- catangasite (calcium tantalum gallium silicate): DFT-r2SCAN B0 113 GPa
- Ti9InAl2 (P4/mmm): DFT-r2SCAN 11 component of the elastic stiffness tensor in Voigt notation 144 GPa, 12 component of the elastic stiffness tensor in Voigt notation 72.8 GPa, 13 component of the elastic stiffness tensor in Voigt notation 83.1 GPa, 33 component of the elastic stiffness tensor in Voigt notation 152 GPa, 44 component of the elastic stiffness tensor in Voigt notation 94.4 GPa, 66 component of the elastic stiffness tensor in Voigt notation 95.5 GPa
- NaSrSb (F-43m): DFT-HSE06 calculated Eg^dir 2.23 eV
- HMnOI (Pmc21, #26), -1% biaxial strain in the (010) plane: DFT-HSE06 calculated E_gap 2.27 eV
- Cs4NpS4 (I-42m): r²SCAN+rVV10 magnitude of the S quadrupole coupling constant 5.77 MHz, highest-frequency S NQR line 2.89 MHz
- CoNi2InSb (P3m1): PET-OMat-S (machine-learned potential) lowest ω_opt(Γ) (< 0 if imaginary) 81.76 cm^-1
- RbTl2HoBr6 (R3): r²SCAN+rVV10 energy offset between the first and second valence bands 0.15 eV
- MgMnPt2 (P4/mmm, #123): r²SCAN + spin-orbit coupling MAE per unit volume -1.01 MJ/m³, magnetocrystalline anisotropy (MCA) -0.38 meV per magnetic atom
- SrCaHf2O6 (001) (Pmc21, #26): r²SCAN+rVV10 E_surf 1.68 J/m2
- TaNi4Zn5 (P4/mmm, #123): DFT-r2SCAN dNN(Ni–Zn) 2.46 Å, dNN(Ta–Zn) 2.79 Å
- YbPdAs (P-62m, #189): DFT-r2SCAN (remark: doubtful: the pseudopotential, basis or grid may have caused an error) average volume per atom 18.8 Å³ per atom
- CoGaF5 (C2/c, #15): DFT-HSE06 calculated E_gap 5.10 eV
- Sr2Bi2S7 (Imma, #74), at 4 GPa: DFT-r2SCAN lattice constant a 9.980 Å, unit-cell parameter b 10.62 Å, c lattice constant 10.30 Å, mass density 4.973 g/cm³, mean nearest-neighbour distance 2.628 Å, smallest first-neighbour distance of sulfur 2.360 Å
- FeRhGa2 (P4/mmm, #123): DFT-r2SCAN ρ × λ (worst axis) 30.8 ×10⁻¹⁶ Ω m²
- Zn2InSb2 (Fmm2, #42): sX-LDA density of states N(E) averaged over approximately EF ± 0.2 eV 0.256 states/eV per atom
- Rb2PuI4Cl2 (C2/m, #12): r²SCAN+U EFG tensor eigenvalue Vzz for Rb -1.23 ×10²¹ V/m², ηQ(Rb) 0.54, magnitude of the Rb quadrupole coupling constant 3.98 MHz, highest-frequency Rb NQR line 2.09 MHz, EFG tensor eigenvalue Vzz for I 19.1 ×10²¹ V/m², ηQ(I) 0.39
- La(BF4)3 (P63/m, #176): DFT-r2SCAN centre of the most intense infrared absorption band 913 cm^-1, infrared intensity IIR of the strongest IR-active phonon 2685 km/mol, total integrated IR intensity 7882 km/mol, highest LO frequency of the IR-active modes 1312 cm^-1
- CaAgSb (Pnma, #62): r²SCAN + spin-orbit coupling (remark: The undoped crystal's own electrons and holes change the coefficient by 10 μV/K or more up to 10¹⁸ per cm³ at 300 K, up to 10¹⁹ at 600 K and up to 10¹⁹ at 900 K, and the second set's often at heavier doping and lower temperature too. Those values hang on the gap, and on giving electrons and holes the same relaxation time. r2SCAN usually makes a gap too narrow. HSE06 gives these bands a gap of 0.33 eV) intrinsic conductivity per unit relaxation time (σ/τ) at T = 300 K 0.20 ×10¹⁸ per Ω m s, intrinsic conductivity per unit relaxation time (σ/τ) at T = 600 K 1.3 ×10¹⁸ per Ω m s, intrinsic conductivity per unit relaxation time (σ/τ) at T = 900 K 3.2 ×10¹⁸ per Ω m s
- Mg4Nb2O9 (P-3c1): DFT-r2SCAN average volume per atom 10.7 Å³ per atom; vs observed: volume = 10.79 Å³/atom (diffraction)
- KIn2F7 (Cmmm, #65): DFT-PBEsol (remark: without LO-TO splitting) top zone-centre optical mode 525 cm^-1
- K4MnBr6 (R-3c): r²SCAN+U+rVV10 magnitude of the Br quadrupole coupling constant 78.5 MHz, highest-frequency Br NQR line 39.7 MHz
- Cr3MnGa2 (P4mm), neutral Ga-on-Mn antisite, 24-atom cell, from the pure elements: DFT-PBEsol (remark: doubtful: the cells may be in different spin or electronic states, so their differences needn't come from the stated change) formation enthalpy 1.67 eV
- Y4OsBr4 (C2/c, #15): r²SCAN+rVV10 Br rms displacement from equilibrium along a, ⟨u_a²⟩^(1/2), at 298 K 0.117 Å, r.m.s. amplitude of vibration of bromine parallel to the b axis at 298 K 0.114 Å, √⟨u_c²⟩ of Br at 298 K 0.119 Å
- Sr2SnBiP (P21/m, #11): r²SCAN and r²SCAN+rVV10 ion-clamped dielectric constant 11.0, ionic contribution to the dielectric constant 4.93, refr. index 3.31, optical birefringence 0.882, sub-bandgap reflectance 0.288, electronic polarizability volume 31.1 Å³ per formula unit